Task: estimate the PET-OMAD-S (machine-learned potential) result for ilmenite-type cadmium titanium oxide (remark: without LO-TO splitting).
Answer: top zone-centre optical mode 668 1/cm
In the lab, CdTiO3 (R-3) shows a highest zone-centre phonon of 694 cm⁻¹ (powder, Raman spectroscopy).

Task: estimate the DFT (PBE) result for Y2Cu2In in P4/mbm.
Answer: density 6.51 g/cm3, formation energy with respect to competing phases -35 meV/atom, cohesive energy (E_coh) 3.96 eV/atom and DOS at EF 0.85 per eV per atom

Task: estimate the PBEsol+DMFT at 600 K with a fixed double counting result for GaCo2La2Si in P4mm (double counting: fixed, kelvin: 600).
Answer: proportion of states on the magnetic ions at the poorer edge of the DMFT band gap, defined as 0 if the gap is absent or set by a broad band 0.0 %

Q: What does PET-OMat-S (machine-learned potential) give for Cu3Au-type CdPt3?
A: The formation energy is -0.18 eV/atom.

Q: What does r2SCAN+rVV10 give for UB2O6 in P-3m1?
A: The formation energy is -2.73 eV/atom.
In the lab, UB2O6 (C2/c) shows a formation enthalpy of -2543 kJ/mol (298.15 K, reaction calorimetry).

Q: What does r2SCAN+rVV10 give for PtI3Br in Cc?
A: The net magnetic moment μ is 0.00 μB per atom.

Q: What does r2SCAN+rVV10 give for Pb2SbCl in P6_3/mmc?
A: The theoretical band gap is 0.00 eV.

Task: estimate the HSE06@PBE result for AlGa5N6 in Cm (-2.4% biaxial strain in the (001) plane).
Answer: theoretical band gap 3.73 eV

Task: estimate the r2SCAN meta-GGA result for SrGa7 in P4/mmm.
Answer: net magnetic moment μ 0.00 μB per atom

Q: What does DFT (PBEsol) give for PdLiSb in F-43m?
A: The logarithmic average phonon frequency ω_log is 10.1 meV, the London penetration depth λL in the clean limit is 34 nm, the coherence length ξ of the defect-free superconductor is 887 nm and the λ⟨ω²⟩ is 137 meV².

Task: estimate the r2SCAN, for the best-conducting or the mean polarisation result for TaSeS in P3m1.
Answer: energy of the first plasmon for the polarisation of highest conductivity or averaged over polarisations 21.75 eV

Q: What does r2SCAN meta-GGA give for CaPt3Au2 in P6/mmm?
A: The net magnetic moment μ is 0.00 μB per atom.

Q: What does GFN1-xTB (tight binding) give for Sn2Si in I41/amd?
A: The cell volume per atom is 19.4 Å^3/atom.

Task: estimate the MS2 result for potassium magnesium trifluoride fluoroperovskite.
Answer: theoretical direct band gap 7.788 eV

Q: What does PBE+D3(BJ) give for alpha-mercury(II) iodide (+2.4% biaxial strain in the (001) plane)?
A: The theoretical direct band gap is 0.979 eV.
In experiments on unstrained HgI2 (red tetragonal, P42/nmc), the band gap is 2.1 eV (300 K).

Q: What does r2SCAN meta-GGA give for CrB-type calcium monosilicide (at 2 GPa) (remark: doubtful)?
A: The mean magnitude of the group velocity on the Fermi surface is 3.568 10⁵ m/s.

Q: What does HSE06@PBE give for AlGaO3 in R3m (-1% biaxial strain in the (0001) plane)?
A: The theoretical band gap is 3.71 eV.
Measurements on AlGaO3 (alloy, R-3c) find a band gap of 6.45 eV (film, XPS energy-loss onset).

Q: What does DFT (PBEsol) give for cubic antiperovskite Ca3NSb (-1% biaxial strain in the (111) plane)?
A: The lowest Γ-point phonon frequency excluding acoustic modes (imaginary reported as negative) is 104.8 1/cm, the average lattice thermal conductivity at 300 K is 6.589 W/m-K, the κL perpendicular to c at 300 K is 6.708 W/m-K, the c-axis κ_lat at 300 K is 6.350 W/m-K and the isotropic average of the lattice thermal conductivity tensor at 300 K in the absence of isotopic disorder is 6.711 W/m-K.

Task: estimate the r2SCAN+rVV10 result for MoBa3N3 in P6_3/m.
Answer: density 5.43 g/cm3, formation energy with respect to competing phases 17 meV/atom and DOS at EF 0.14 per eV per atom

Task: estimate the DFT-LDA result for ScGa2AlN4 in Cmmm.
Answer: polycrystalline shear modulus in the Voigt-Reuss-Hill approximation 160.7 GPa, Young's modulus (Voigt–Reuss–Hill average) 395.8 GPa, polycrystalline Poisson's ratio ν (Hill average) 0.232, speed of sound (longitudinal, polycrystalline) 8.802 km/s and isotropic aggregate VS 5.201 km/s

Q: What does r2SCAN meta-GGA give for InAuTa6 in Pm-3 (remark: the magnetic order is undecided)?
A: The net magnetic moment μ is 0.19 μB per atom.

Q: What does DFT (PBEsol) give for NiYSb in F-43m (+1.5% uniaxial strain along [001])?
A: The E(ε) − E(0) is 2.544 meV/atom and the σ (uniaxial, tension positive) is 2.690 GPa.

Task: estimate the mBJ result for MgZnO2 in Pmm2 (P-4m2 order).
Answer: theoretical band gap 3.82 eV
In experiments on Mg0.5Zn0.5O (alloy), the band gap is 4.5 eV (film, metastable solid solution).

Task: estimate the r2SCAN+rVV10 result for VNaCs2Cl6 in Fm-3m.
Answer: theoretical direct band gap 0.97 eV
As measured, it has a band gap of 2.64 eV (optical absorption).

Task: estimate the r2SCAN+D4 result for B1 barium selenide (+1% biaxial strain in the (001) plane).
Answer: E(ε) − E(0) 2.087 meV/atom and mean in-plane stress σ∥ (positive = tensile) 0.942 GPa

Q: What does GW (G0W0@PBEsol) give for rock-salt lead(II) selenide in Fm-3m (+4.5% uniaxial strain along [001], other dimensions held)?
A: The theoretical direct band gap is 0.677 eV.
Experimentally, unstrained PbSe (rocksalt, Fm-3m) has a smallest direct gap of 0.29 eV (300 K, direct).

Task: estimate the the Bethe-Salpeter equation (on r2SCAN's bands) result for Na3TeF in Pm-3m.
Answer: Bethe-Salpeter binding energy Eb of the first singlet exciton 0.307 eV, energy separation from S1 to the first bright excitonic state 0.000 meV, total oscillator strength of the lowest bright exciton 5.46 per nm³ and oscillator strength f of the lowest-energy bright exciton, maximized over light polarization 5.5 per nm³

Task: estimate the HSE06 hybrid DFT result for mercury(II) molybdate in C2/c.
Answer: theoretical band gap 3.44 eV

Q: What does r2SCAN+rVV10 give for ordered K0.5Na0.5Cl in P4/mmm?
A: The static relative permittivity is 8.8.

Q: What does r2SCAN+rVV10 give for UCs4O5 in I4?
A: The elastic shear modulus is 14 GPa and the E is 36 GPa.

Q: What does an independent-particle absorption spectrum (r2SCAN, shifted to HSE06's gap) give for AgMoO2(AsO4) in P212121?
A: The double refraction for 589 nm light is 0.226, the n(589 nm) is 2.16 and the theoretical absorption onset relative to the band gap is 0.09 eV.

Q: What does r2SCAN+rVV10 give for ReGaSi in P4/nmm?
A: The formation energy is -0.34 eV/atom.